First-principles data

| compound | symmetry | system | measured | functional | remark | result |
|---|---|---|---|---|---|---|
| Li3La3Ni2Ge (lithium lanthanum nickel germanide) | P-62m, No. 189 | - | - | r²SCAN | - | atomic volume 21.1 Å³/atom |
| SrNiC2 (strontium nickel carbide) | Amm2, No. 38 | - | - | r2SCAN + spin-orbit coupling | The undoped crystal's own electrons and holes change the coefficient by 10 μV/K or more up to 10¹⁹ per cm³ at 300 K, up to 10²⁰ at 600 K and up to 10²¹ at 900 K, and the second set's often at heavier doping and lower temperature too. Those values, of which some even have their sign reversed, hang on the gap, and on giving electrons and holes the same relaxation time. r2SCAN usually makes a gap too narrow. HSE06 gives these bands a gap of 0.51 eV | thermoelectric power of the undoped crystal parallel to the a axis at 300 K -288 μV K⁻¹; thermoelectric power of the undoped crystal parallel to the a axis at 600 K -248 μV K⁻¹; thermoelectric power of the undoped crystal parallel to the a axis at 900 K -237 μV K⁻¹; intrinsic Seebeck coefficient along the b axis at 300 K -104 μV K⁻¹; intrinsic Seebeck coefficient along the b axis at 600 K -121 μV K⁻¹; intrinsic Seebeck coefficient along the b axis at 900 K -106 μV K⁻¹ |
| KPdPu2S4 | Cmcm | - | - | HSE06 | - | calculated bandgap Eg for a single spin orientation 2.19 eV |
| fluorite-type SrCl2 | Fm-3m | - | band gap 7.5 eV | GGA-PBEsol | - | calculated E_gap 5.23 eV |
| In2Ga3AsSb4 | R3m | - | - | PET-OMat-S+D3(BJ) (machine-learned potential) | without LO-TO splitting | highest Γ-point phonon frequency 244 cm⁻¹ |
| LaCuTa2O7Cl | P4/mmm, No. 123 | - | - | r²SCAN | - | G 59.1 GPa; Young's modulus E 158 GPa; Poisson's ratio 0.34; density 6.73 g/cc; bulk modulus under hydrostatic loading 161 GPa; universal anisotropy index A^U 1.3 |
| In2Cr3F8 | P-1 | - | - | r2SCAN+U+rVV10 | - | C24 2.5 GPa; C25 2.5 GPa; C26 5.7 GPa; C34 0.7 GPa; C35 1.4 GPa; C36 0.8 GPa |
| monoclinic BaBiO3 | C2/m | - | - | r²SCAN | - | calculated E_gap 0.29 eV |
| Y2S3 | C2/m | - | Y2S3 (monoclinic, P21/m): density 3.87 g/cm³ (theoretical density) | r2SCAN+rVV10 | - | G 35.1 GPa; Young's modulus E 86.5 GPa; Poisson's ratio 0.23; density 3.56 g/cc; bulk modulus under hydrostatic loading 53.3 GPa; universal anisotropy index A^U 0.28 |
| K2Ca2(CO3)3 | R3, No. 146 | - | - | r²SCAN | - | Fröhlich α (electrons) 4.24; binding energy of the electron polaron 203 meV; conduction-band polaron mass 2.0 m_e; Fröhlich electron-phonon coupling parameter for holes 13.8; mean longitudinal optical phonon energy 45 meV |
| Hf2Au on top of β-Ga2O3 (001) | - | - | - | r²SCAN | - | interfacial energy σ -3.81 J m-2 |
| La2Pt3ZnGe4 (lanthanum platinum zinc germanide) | P-4m2, No. 115 | - | - | r²SCAN | - | mean Bader effective charge QB of La 1.62 e; mean Bader effective charge QB of Pt -1.23 e; mean Bader effective charge QB of Zn 0.17 e; mean Bader effective charge QB of Ge 0.07 e |
| Fe2VSn | Fm-3m | - | volume 13.23 Å³/atom (diffraction) | HSE06 | - | atomic volume 14.2 Å³/atom |
| MgHfO3 (magnesium hafnium oxide) | Cmcm, No. 63 | - | - | HSE06 | - | calculated E_gap 4.59 eV |
| Mg2Si5N8 | Cc, No. 9 | p-type transport | - | HSE06 + spin-orbit coupling | - | thermoelectric power (TEP) at 900 K with doping of 1e+18 per cubic centimetre 776 μV K⁻¹; thermoelectric power (TEP) at 900 K with doping of 1e+19 per cubic centimetre 578 μV K⁻¹; thermoelectric power (TEP) at 900 K with doping of 1e+20 per cubic centimetre 379 μV K⁻¹; thermoelectric power (TEP) at 900 K with doping of 1e+21 per cubic centimetre 180 μV K⁻¹ |
| ZnTe (zinc telluride) | F-43m, No. 216 | W interstitial defect | - | HSE06 | - | luminescence band width at 300 K for capture of an electron by the defect with charge +2 0.22 eV |